Simulation summary

Calculations on iodine-site tellurium (Te$_{\mathrm{I}}$) in DyBi$_{2}$O$_{4}$I [P4/mmm] (defect formation energy minimized over growth conditions) with r²SCAN with HSE06 band edges yield a formation energy with Fermi level at valence band top (charge +3) of 0.27 eV, a formation energy with Fermi level at valence band top (charge +2) of 0.24 eV, a formation energy with Fermi level at valence band top (charge +1) of 0.01 eV, a formation energy with Fermi level at valence band top (charge 0) of 0.32 eV and a formation energy with Fermi level at valence band top (charge -1) of 1.50 eV.
Calculations on a vertical MoTeSe/HfS$_{2}$ heterostructure of monolayers with r²SCAN+rVV10 with HSE06 band edges (remark: this method failed a lab check: barrier for holes) yield a hole barrier from the lower sheet into the upper of -1.058 eV.
Calculations on electrons in La2ZnPtO6 [P21/c] with r²SCAN with spin–orbit coupling yield a Seebeck coefficient at 900 K (doping 1e+18 per cm³) of -749 μV/K, a Seebeck coefficient at 900 K (doping 1e+19 per cm³) of -551 μV/K, a Seebeck coefficient at 900 K (doping 1e+20 per cm³) of -353 μV/K and a Seebeck coefficient at 900 K (doping 1e+21 per cm³) of -163 μV/K.
Calculations on ordered RbTe$_{0.75}$Se$_{0.25}$ [Pm] with TASK yield a mean electron effective mass of 1.56 m_e.
When GeO2 (P42/mnm) is measured, the volume is 9.21 Å³/atom (diffraction). With PBEsol, we obtain for GeO$_{2}$ [Pbca] a volume of 9.8 Å³/atom.
With r2SCAN, we obtain for orthorhombic FeS$_{2}$ an electron density of states mass of 4.1 m_e, an effective density of conduction states at 300 K of 2.1e+20 per cm³, a distance to the next conduction band of 0.00 eV, a hole mass of 1.1 m_e, a hole density of states mass of 2.0 m_e and an effective density of valence states at 300 K of 6.9e+19 per cm³.
Calculations on FeCoRh$_{6}$ [P4/mmm] with r2SCAN yield a colour CIELAB (L*) of 89, a colour CIELAB (a*) of 0.00, a colour CIELAB (b*) of 1 and a colour CIELAB (C*) of 1.
With r2SCAN, we obtain for Mg$_{3}$Pt$_{5}$F$_{24}$ [R$\bar{3}$] a largest atomic moment of 1.21 μB, a magnetisation of 0.06 T and a lead of parallel spins over the best other order of 2.6 meV per magnetic atom.
With r²SCAN+rVV10, we obtain for K2BaNpSe4 [P2/m] a volume of 32.4 Å³/atom.
With r²SCAN with spin–orbit coupling, we obtain for half-Heusler LiMgBi a valence split off energy of 2.07 eV, a valence spin splitting of 0.00 meV and a conduction spin splitting of 0.00 meV.
With r²SCAN+rVV10, we obtain for AgBiSnS4 [Imma] a volume of 24.2 Å³/atom.
Calculations on TiMnCo$_{2}$Ir$_{2}$In$_{2}$ [P$\bar{4}$m2] with r²SCAN with spin–orbit coupling yield an orbital moments (spins along c, Ti) of -0.001 μB and an orbital moments (spins along a, Ti) of -0.008 μB.
With r²SCAN+rVV10, we obtain for Ba$_{2}$GaGeAs [P2$_{1}$/m] an elastic constant (C44) of 22.1 GPa, an elastic constant (C55) of 8.1 GPa, an elastic constant (C66) of 13.1 GPa, an elastic constant (C15) of -7.5 GPa, an elastic constant (C25) of -2.0 GPa and an elastic constant (C35) of 6.0 GPa.
Calculations on Ba$_{2}$RhIr [Amm2] with r2SCAN yield a nearest neighbours (Rh–Ir) of 2.43 Å, a nearest neighbours (Ba–Rh) of 3.13 Å and a nearest neighbours (Ba–Ir) of 3.16 Å.
With LDA, we obtain for HBiS$_{2}$ [C2/m] a volume of 22.0 Å³/atom.
With r²SCAN+rVV10 with HSE06 band edges, we obtain for cubic BP(110) deposited on tetragonal CuInS$_{2}$(110) a valence offset (film less substrate) of 0.275 eV and a conduction offset (film less substrate) of 1.04 eV.